DFT results

With hybrid DFT (HSE06), we obtain for Fr2KRuF6 (space group Fm-3m) a calculated minimum direct energy gap of 2.66 eV.
Calculations on GaSbO3 (space group Pcca) with hybrid DFT (HSE06) yield a calculated minimum direct energy gap of 2.69 eV, a calculated E_gap with SO coupling of 2.68 eV and a calculated SOC-corrected minimum direct gap of 2.68 eV.
With DFT (r2SCAN), we obtain for zeolite SSZ-24 (SiO2) (space group P6/mcc) a calculated minimum direct energy gap of 6.32 eV. Experimentally, SiO2 (P42/mnm) has an optical gap of 8.75 eV (single crystal, 290 K, optical absorption threshold).
With hybrid DFT (HSE06), we obtain for LaCmS3 (space group Pnma) a calculated minimum direct energy gap of 1.66 eV and a calculated E_gap with SO coupling of 1.57 eV.
With hybrid DFT (HSE06), we obtain for ThHf2N4 (space group Pnma) a calculated minimum direct energy gap of 1.05 eV and a calculated E_gap with SO coupling of 1.04 eV.
With DFT (r2SCAN), we obtain for Cs3Pt2O4 (space group Cmcm) a calculated minimum direct energy gap of 0.33 eV and a calculated E_gap with SO coupling of 0.19 eV.
With r2SCAN0, we obtain for AgSbSiO5 (space group C2/c) a calculated minimum direct energy gap of 4.35 eV, a D_calc of 5.86 g/cm^3 and an E_hull (compound itself excluded from the hull) of 26 meV atom⁻¹.
Calculations on DyNiSb (space group F-43m) (on the r2SCAN structure) with LC-ωPBE (remark: 4f levels left out) yield a calculated minimum direct energy gap of 5.10 eV.
Calculations on Li2BaSiS4 (space group I-42m) with hybrid DFT (HSE06) yield a calculated minimum direct energy gap of 3.71 eV and a calculated E_gap with SO coupling of 3.71 eV.
Calculations on LiAuIn2Te4 (space group I-42m) with hybrid DFT (HSE06) yield a calculated minimum direct energy gap of 1.00 eV, a calculated E_gap with SO coupling of 0.76 eV and a calculated SOC-corrected minimum direct gap of 0.76 eV.
Calculations on Rb3Tl2AgCl6 (space group C2/m) with hybrid DFT (HSE06) yield a calculated minimum direct energy gap of 4.53 eV, a calculated E_gap with SO coupling of 4.33 eV and a calculated SOC-corrected minimum direct gap of 4.36 eV.
With DFT (r2SCAN), we obtain for LiScGeO4 (space group Pnma) a calculated minimum direct energy gap of 4.79 eV.
With hybrid DFT (HSE06), we obtain for LiZrIrGe (space group F-43m) a calculated minimum direct energy gap of 2.72 eV, a calculated E_gap with SO coupling of 2.28 eV and a calculated SOC-corrected minimum direct gap of 2.61 eV.
With r2SCAN+rVV10, we obtain for Cs2CeYSe4 (space group P-3m1) a calculated minimum direct energy gap of 0.76 eV.
With r2SCAN+rVV10, we obtain for C6H18Cl4P2W (space group P2_1/c) a calculated minimum direct energy gap of 1.02 eV and a calculated E_gap with SO coupling of 0.96 eV.
With hybrid DFT (HSE06), we obtain for N2H4·H2O (space group P3_121) a calculated minimum direct energy gap of 6.46 eV and a calculated E_gap with SO coupling of 6.40 eV.
Calculations on DyY2In3Te6 (space group C2/m) with hybrid DFT (HSE06) (remark: 4f levels left out) yield a calculated minimum direct energy gap of 0.95 eV.
With hybrid DFT (HSE06), we obtain for Fr2KPuBr6 (space group Fm-3m) a calculated minimum direct energy gap of 3.61 eV.
Calculations on Na6SnO5 (space group I4mm) with hybrid DFT (HSE06) yield a calculated minimum direct energy gap of 3.44 eV, a calculated E_gap with SO coupling of 3.44 eV and a calculated SOC-corrected minimum direct gap of 3.44 eV.
With hybrid DFT (HSE06), we obtain for C11H7Br2N5O6 (space group P-1) a calculated minimum direct energy gap of 2.35 eV and a calculated E_gap with SO coupling of 2.28 eV.
Calculations on Sr3GdSb3 (space group Cc) with r2SCAN+rVV10 yield a calculated minimum direct energy gap of 1.01 eV and a calculated E_gap with SO coupling of 0.68 eV.
Calculations on TlCuIrBr6 (space group C2) with hybrid DFT (HSE06) yield a calculated minimum direct energy gap of 1.30 eV.
Calculations on ZnVO3 (space group C2/c) with r2SCAN+U yield a calculated minimum direct energy gap of 0.69 eV.
Calculations on Na2Cm(CO3)(PO4) (space group P2_1/m) with DFT (r2SCAN) yield a calculated minimum direct energy gap of 3.93 eV.